La3Rh2Cu2Ge2Si2 (No. 71) by r²SCAN → Vzz(Ge) 9.73 ×10²¹ V/m², η of the EFG at Ge 0.17, magnitude of e²qQ/h at the Ge site 46.1 MHz, Ge NQR frequency ν_NQR (highest line) 7.67 MHz, Vzz(Si) -0.79 ×10²¹ V/m², η of the EFG at Si 0.11
MgMnCo3Ge (No. 186), (11-20) slab by r2SCAN+rVV10 → work function 3.78 eV
Sr2Ti13O22 (No. 5) by r2SCAN+U → E_above_hull 5 meV/atom, theoretical density 4.55 g/cm³
Nd2MnO4 (No. 139) by PBEsol+SOC → magnetic moment 1.29 μ_B/atom
MgCd2ZnTe4 (No. 160), ordered R3m structure with 10% unlike-atom pairs by PET-OMat-S (machine-learned potential) → volume per atom 34.2 A^3/atom
Cu2MgI4 (No. 121) by HSE → formation energy per atom -0.78 eV per atom
InGaNb2O8 (P2) by GGA-PBEsol → electron effective mass 1.21 m₀
TiV2W5 (No. 139) by r²SCAN → Ti 3d PDOS at EF (states/eV/Ti atom) 1.00, V 3d PDOS at EF (states/eV/V atom) 0.87, W 5d PDOS at EF (states/eV/W atom) 0.66
NaHf2Ta4Bi2 (Amm2), (001) surface by r²SCAN → surface energy 0.38 J/m^2
Cs3Sr2UO6 (No. 12) by r2SCAN+U → E_above_hull 0.0 meV/atom, theoretical density 6.21 g/cm³
Ba2Ge2Te5 (No. 33) by r2SCAN+rVV10 → calculated energy gap 0.97 eV
zinc-blende gallium arsenide by GGA-PBEsol → volume per atom 22.6 A^3/atom; vs measured: volume = 22.59 Å³/atom (diffraction)